With HSE, we obtain for LiTl₂GaF₆ [Fm3̄m, No. 225] a theoretical E_gap of 5.36 eV.
Calculations on AgScSe2 [I41/amd] with RPBE yield a theoretical direct gap Eg,dir of 1.080 eV.
Calculations on Cd₄TeSe₃ [Cm, No. 8] with GGA-PBEsol yield a mean interatomic distance between selenium and its 4 nearest neighbouring atoms of 2.653 Å and a mean interatomic distance between tellurium and its 4 nearest neighbouring atoms of 2.772 Å.
Calculations on L12 TaCo₃ with r²SCAN yield a DOS within ~0.2 eV of EF of 0.717 states/eV per atom and a mean Fermi velocity ⟨vF⟩ of 2.935 10⁵ m/s.
Calculations on ClF [Cm, No. 8] with r²SCAN+rVV10 yield a theoretical E_gap of 2.17 eV.
With HSE, we obtain for Li₂MgSnSe₄ [I4̄2m, No. 121] a theoretical minimum direct band gap of 2.51 eV and a theoretical E_gap with SO coupling of 2.38 eV. When Li2MgSnSe4 (orthorhombic diamond-like, Pmn21) is measured, the band gap is 2.62 eV (powder, 300 K, UV-vis-NIR diffuse reflectance).
Calculations on BiAs [R3m, No. 160] with vdW-DF-cx yield a mass density of 8.61 g/cm^3 and a density of states at the Fermi energy of 0.03 per eV per atom.
Calculations on V4C2N [R-3m] with r²SCAN yield a volume of 9.7 Å3/atom.
Calculations on Li₃Sb [Fm3̄m, No. 225] (-0.8% uniaxial strain along [110]) with GGA-PBE yield a theoretical direct gap Eg,dir of 2.277 eV. Experiment gives Li3Sb (Fm-3m) a smallest direct gap of 3.1 eV (film, optical).
With GGA-PBE, we obtain for vacancy-ordered double perovskite Cs₂HfCl₆ a volume of 34.5 Å3/atom.
Calculations on LiMg₂GaSe₄ [I4̄, No. 82] with HSE yield a volume of 24.8 Å3/atom.
Calculations on BaCa₂Sb₂ [P3̄m1, No. 164] with r²SCAN yield a magnetic moment of 0.00 μB/atom.
Calculations on Na3BiSe3 [P213] with DFT-LDA yield a hole effective mass (harmonic mean over directions) of 1.093 m₀.
With G0W0 with spin-orbit coupling, we obtain for BiPO₄ [C2/c, No. 15] a theoretical E_gap of 4.76 eV. Experiment gives BiPO4 (P21/c) a band gap of 4.49 eV (powder, diffuse reflectance).
Calculations on Co3PtSi4 [R3] with DFT-LDA (remark: doubtful: it includes the strain energy of another functional's geometry) yield a ΔHf of -0.62 eV atom⁻¹.
Calculations on InBPSb [R3m, No. 160] (+3% biaxial strain in the (0001) plane) with HSE06@PBE yield a theoretical E_gap of 0.95 eV.
With PET-OMat-S (machine-learned potential), we obtain for In₃P₂As [I4̄m2, No. 119] (+0.8% biaxial strain in the (100) plane) an E(ε) − E(0) of 1.229 meV per atom and an average in-plane normal stress (+ tensile, − compressive) of 0.882 GPa.
With r²SCAN, we obtain for K3LuV2O8 [P-3m1] an εs of 13.6.
Calculations on Gd3Nb2B10 [P6/mmm] with GGA-PBE yield a ΔHf of -0.67 eV atom⁻¹.
Calculations on O (CN = 4) neighboring Nb and Ga (Y₂O₃ host, Δμ(O) = −3 eV) with VASP (PBEsol, Makov-Payne) yield a relaxation energy (1st e⁻) of 0.918 eV, an optical ionization energy of the first trapped electron of 1.92 eV and a U parameter of the defect centre of 0.480 eV.
With r²SCAN, we obtain for NaHfZr₂N₄ [Cmmm, No. 65] a magnetic moment of 0.00 μB/atom.
Calculations on the (001) surface of CaRuP [P4/nmm] with PET-MAD (on structures that it relaxed, not DFT) yield an activation energy for dissociative chemisorption of N₂(g) (ML potential energies and geometries) of 1.32 eV and a dissociation barrier of adsorbed N₂ (MLIP, on MLIP-relaxed structures) of 1.68 eV.
Calculations on rock-salt SnTe (at 6 GPa) with GGA-PBEsol yield a G_Hill of 36.38 GPa, a polycrystalline Young's modulus (Hill) of 93.65 GPa, a stiffness matrix element C11 of 204.9 GPa, a stiffness matrix element C12 of 7.43 GPa, a stiffness matrix element C44 of 15.79 GPa and an isotropic Poisson ratio (VRH) of 0.287. In experiments on SnTe (Fm-3m) at ambient pressure, the shear modulus is 20.8 GPa (isotropic average of measured elastic constants), the Young's modulus is 51.2 GPa (ultrasonic pulse echo) and the Poisson's ratio is 0.267 (isotropic average of measured elastic constants). In experiments on SnTe (cubic, Fm-3m) at ambient pressure, the C11 is 109.3 GPa (293 K) and the C12 is 2.1 GPa (293 K). In experiments on SnTe (rock salt, Fm-3m) at ambient pressure, the C44 is 9.7 GPa (293 K).
With r²SCAN, we obtain for LaPd₂P₂ [I4/mmm, No. 139] a ΔHf of -1.09 eV atom⁻¹.
Calculations on TiTaN [P3m1, No. 156] with GGA-PBEsol yield a volume of 12.6 Å3/atom.
With r²SCAN, we obtain for Li6Pt7Al16 [R-3m] a bandwidth of hyperbolic dispersion of 0.00 eV, a chroma C* of 11, a lightness in CIE L*a*b* colour space of 73, an a* value of 7, a b* color value (+ yellow, − blue) of 8 and a minimum ħω_p over polarizations of 3.49 eV.
With GGA-PBE, we obtain for Al₃As₂Sb [P3m1, No. 156] (remark: doubtful) an εs of 12.7.
Calculations on a crystal of ZnTe grown at anion share 0.2 and a temperature of 1000 °C, with arsenic doping of 10^17.8 per cm³ with our DFT code (r²SCAN) yield a log₁₀ of the hole density in cm⁻³ of 18.15, a log₁₀(compensating charge density/cm⁻³) of 12.96 and a supersaturation of the dopant of -1.30 eV.
With GGA-PBEsol, we obtain for rock-salt YS [Fm-3m] (+2% uniaxial strain along [110], other dimensions held) a lowest optical-branch frequency at the BZ center (negative for an imaginary mode) of 281.2 cm⁻¹, an electron-phonon mass enhancement parameter λ of 0.657 and an electron mean free path (EMFP) at 300 K of 4.599 nm.
With GGA-PBE, we obtain for Mg₂ZrTiS₆ [R3, No. 146] a unit-cell edge length a of 6.356 Å, a lattice parameter c of 17.47 Å, a mass density of 3.098 g/cm^3, an average nearest-neighbor distance ⟨dNN⟩ of 2.477 Å, a shortest bond length from Ti to its first coordination sphere of 2.401 Å and a longest Ti–neighbour distance in the first coordination sphere of 2.514 Å.
With HSE06@PBE, we obtain for a sheet of GeSb2Te4 (remark: doubtful: the step to a band edge, which was taken from another method's bands, may not hold here) a theoretical largest spacing between adjacent energy levels near the Fermi level of 0.639 eV and a theoretical highest occupied to lowest unoccupied eigenvalue gap of 0.639 eV.
Calculations on BaCa [Pm3̄m, No. 221] with PBEsol with the coupling to phonons yield an electronic heat capacity coefficient γel of 13.45 mJ/(mol K²).